Ti8PtAu3 in P4/mmm by r2SCAN meta-GGA → formation energy per atom -0.46 eV atom⁻¹
RbZn2(BO3)Br2 in R32 by r2SCAN meta-GGA → average on-site harmonic force constant for rubidium 30 N/m, average on-site harmonic force constant for zinc 175 N/m, average on-site harmonic force constant for boron 627 N/m, average on-site harmonic force constant for oxygen 351 N/m, average on-site harmonic force constant for bromine 52 N/m
Sc2VGaN in P4/mmm by r2SCAN meta-GGA → wavelength of the reflectance dip 470 nm, R_min at the reflectivity dip 43 %
Pmc21 AlGaN2(110) [wurtzite (10-10)] on I4/mmm Ca4P2O(110) by r2SCAN+rVV10 → work of separation 1.13 J/m2, closest atomic contact across the interface 2.38 angstrom, interfacial dipole 1.58 eV
CaCuRhF6 in P42nm by r2SCAN meta-GGA → elastic stiffness C11 97.5 GPa, elastic stiffness C12 80.3 GPa, elastic stiffness C13 77.3 GPa, elastic stiffness C33 143 GPa, elastic stiffness C44 15.1 GPa, elastic stiffness C66 50.7 GPa
P63/mmc Ta2AlC(0001) on P21/m ZrTe3(001) by r2SCAN+rVV10 → work of separation 2.04 J/m2, closest atomic contact across the interface 2.78 angstrom, work function difference (Ta2AlC minus ZrTe3) 0.32 eV
cubic Cs2TiI6 by HSE06 hybrid DFT → calculated direct gap Eg^dir 1.83 eV, calculated band gap with SOC 1.63 eV, calculated min. direct gap (incl. SOC) 1.68 eV [experiment: optical gap = 1.02 eV (powder, indirect optical onset)]
LiVO2 in C2/m by r2SCAN + SOC → m_orb(V) for M ∥ b -0.037 μ_B
Tl3RuBr7 in P1 by r2SCAN+rVV10 → me* 2.10 m_e
InAlSi2Te6 in I4/mcm by r2SCAN+rVV10 → crystallographic density Dx 4.66 g/cm^3, E_hull (compound itself excluded from the hull) 104 meV/atom, atomisation energy per atom 3.29 eV atom⁻¹
BaIn2O4 in Pnma, temperature: 300 K by r2SCAN meta-GGA → frequency at 50% cumulative lattice thermal conductivity for 100 nm grains 84 1/cm, frequency at 90% cumulative lattice thermal conductivity for 100 nm grains 167 1/cm
Ca2LaYTe4 in P2/m by r2SCAN+rVV10 → density of states at the Fermi level with spin-orbit coupling 0.46 per eV per atom
Cs2MgCd2Se4 in C2/m by r2SCAN+rVV10 → magnitude of the Mg quadrupole coupling constant 12.9 MHz, Mg NQR frequency ν_NQR (highest line) 3.85 MHz, EFG Vzz (Cd) -6.08 ×10²¹ V/m², asymmetry parameter of the electric field gradient at Cd 0.65
face-centered cubic Al by r2SCAN meta-GGA → reflectance at 450 nm 89 %, reflectance at 550 nm 89 %, reflectance at 633 nm 86 %, reflectance at 650 nm 84 %
Ca3ZnGe5O14 in P321 by r2SCAN meta-GGA (remark: signs depend on the cell's orientation) → lattice contribution to the linear electro-optic coefficient r11 2.55 pm/V, lattice contribution to the linear electro-optic coefficient r41 -1.89 pm/V
Mg7Al in I4/mmm by r2SCAN meta-GGA → ⟨q_Bader⟩(Mg) 0.56 e, ⟨q_Bader⟩(Al) -3.94 e